DFT results

Q: What does an estimate of Ce³⁺'s light (r²SCAN+U ΔSCF and a learned potential's force constants) give for calcium cyanamide [R-3m]?
A: The estimated Ce³⁺ Stokes shift is 0.16 eV and the estimated spectral width of each of the two luminescence bands of trivalent cerium at 300 K is 170 meV.